PReRu (#62)
functional: r2SCAN
V/N: 13 Å³/atom

O4Rb (#97)
functional: r2SCAN
V/N: 21 Å³/atom

TaNbN (Pmn21)
functional: PBEsol
V/N: 13 Å³/atom

Ti3Fe3Ge2Si (P-62m)
functional: r2SCAN
V/N: 14 Å³/atom

IrTcTi2 (#225)
functional: PBEsol
V/N: 14 Å³/atom

AlSbO3 (Pcca)
functional: r2SCAN+rVV10
V/N: 13 Å³/atom

Br3N3Th2Zr (#59)
functional: r2SCAN+rVV10
V/N: 22 Å³/atom

Ag (metallic silver)
functional: PBEsol
V/N: 17 Å³/atom
measured: volume = 17.05 Å³/atom (293 K, diffraction)